{"formula": "Rb4AuI2Cl", "sg": "No. 10", "case": "with the lattice vectors of Cs4AuI2Cl", "xc": "HSE", "computed band gap [eV]": 3.9}
{"formula": "CaScMo2O8", "sg": "I-4", "xc": "r2SCAN+U", "elastic constant (C16) [GPa]": 19.6}
{"formula": "Y8Ni4Al3Ga", "sg": "No. 139", "xc": "r²SCAN", "volume [Å³/atom]": 21}
{"formula": "CsCuHfS3", "sg": "No. 63", "xc": "r²SCAN", "electron density of states mass [m_e]": 2.4, "effective density of conduction states at 300 K [per cm³]": 9.5e+19, "distance to the next conduction band [eV]": 0.00, "hole mass [m_e]": 0.72, "hole density of states mass [m_e]": 1.5, "effective density of valence states at 300 K [per cm³]": 4.4e+19}
{"formula": "LiTlI4", "sg": "No. 82", "xc": "r2SCAN+rVV10", "electrons per atom (filled shells, Tl 6s)": 1.3, "band centre from the valence band top (filled shells, Tl 6s) [eV]": -6.03, "electrons per atom (filled shells, Tl 6p)": 1.6, "electrons per atom (filled shells, I 5p)": 5.3, "band centre from the valence band top (filled shells, I 5p) [eV]": -1.28}
{"formula": "Sc3Zn3Al", "sg": "No. 44", "xc": "r²SCAN", "mean Bader basin volume (Sc) [Å³]": 13.1, "mean Bader basin volume (Zn) [Å³]": 24.2, "mean Bader basin volume (Al) [Å³]": 18.0}
{"formula": "Ti5NbFe6", "sg": "No. 71", "xc": "GGA-PBEsol", "density [g/cm³]": 7.320, "mean distance to the nearest neighbour [Å]": 2.519, "lattice constant a [Å]": 4.145, "lattice constant b [Å]": 5.867, "lattice constant c [Å]": 12.45, "mean distance from the Nb site to its 8 nearest neighbours [Å]": 2.549}
{"formula": "ordered Sr0.75Ca0.25", "sg": "No. 221", "xc": "r²SCAN", "unscreened plasma energy of free electrons [eV]": 3.23, "lowest plasmon [eV]": 4.24, "width of clear window above plasmon [eV]": 0.14, "plasmonic quality −ε1/ε2 at 633 nm": 1.8, "sunlight absorbed by an opaque piece [%]": 29, "daylight through a 10 nm film [%]": 64}
{"formula": "SrYSb", "sg": "No. 139", "xc": "r2SCAN+rVV10", "interband ε2 (0.5 eV)": 11, "interband ε2 (0.75 eV)": 9.0, "interband ε2 (1 eV)": 8.0, "interband ε2 (1.25 eV)": 6.7, "interband ε2 (1.5 eV)": 5.1, "interband ε2 (2 eV)": 3.5}
{"formula": "Ta4MnFe3", "sg": "No. 123", "xc": "r2SCAN + spin-orbit coupling", "orbital moments (spins along c, Mn) [μB]": -0.004, "orbital moments (spins along a, Mn) [μB]": -0.009}
{"formula": "SrIr6SiAs3", "sg": "P-6m2", "xc": "r²SCAN", "states at the Fermi level [per eV per atom]": 0.39}
{"formula": "V2O3", "sg": "P-1", "case": "at 300 K", "xc": "r2SCAN+U", "lattice thermal conductivity within one 100 nm grain (a) [W/(m K)]": 13, "lattice thermal conductivity within one 100 nm grain (b) [W/(m K)]": 8.2, "lattice thermal conductivity within one 100 nm grain (c) [W/(m K)]": 7.8}
{"formula": "Pt2GaGe", "sg": "P21/m", "xc": "r²SCAN", "states at the Fermi level [per eV per atom]": 0.19}
{"formula": "GdCo2IrPt2", "sg": "Imma", "xc": "GGA-PBEsol", "bulk modulus [GPa]": 185}
{"formula": "Zr2PS2", "sg": "R-3m", "xc": "r2SCAN+rVV10", "states at the Fermi level [per eV per atom]": 0.34}
{"formula": "Co7Ni2Ir", "sg": "No. 12", "xc": "r²SCAN", "net moment [μB/atom]": 1.5}
{"formula": "PbZrO3", "sg": "R3c", "xc": "r²SCAN", "bulk modulus [GPa]": 82, "experimental value": "PbZrO3 (Pbam): bulk modulus 102 GPa"}
{"formula": "NaGaW2O8", "sg": "P2/c", "xc": "r²SCAN", "nearest neighbours (W–O) [Å]": 1.72, "nearest neighbours (Ga–O) [Å]": 1.91, "nearest neighbours (Na–O) [Å]": 2.33}
{"formula": "SrF", "sg": "No. 70", "xc": "r²SCAN", "states at the Fermi level [per eV per atom]": 0.28}
{"formula": "As31Ge27S27Se15 glass", "xc": "r²SCAN", "remark": "a learned potential made the glass", "static dielectric constant": 13.444}
{"formula": "pyrochlore Y2Ti2O7", "xc": "DFT-LDA", "isotropic shear modulus [GPa]": 113, "isotropic Young's modulus [GPa]": 288, "isotropic Poisson's ratio": 0.276, "elastic constant C11 [GPa]": 372, "elastic constant C12 [GPa]": 135, "elastic constant C13 [GPa]": 135, "experimental value": "C11 329.5 GPa (single crystal, resonant ultrasound spectroscopy)"}
{"formula": "V3PtN", "sg": "No. 47", "xc": "GGA-PBEsol", "lowest optical phonon at the zone centre (negative if imaginary) [cm⁻¹]": 96.82}
{"formula": "Cs3Ho2Br9", "sg": "No. 167", "case": "at T = 300 K", "xc": "r2SCAN+rVV10", "median free path (heat carriers) [nm]": 5.7, "median speed (heat carriers) [km/s]": 1.2, "median lifetime (heat carriers) [ps]": 4.2}
{"formula": "Gd3GaO6", "sg": "Cmc21", "case": "(110) surface, ending in O over Gd, O and Ga", "xc": "r²SCAN", "surface energy [J/m2]": 1.1}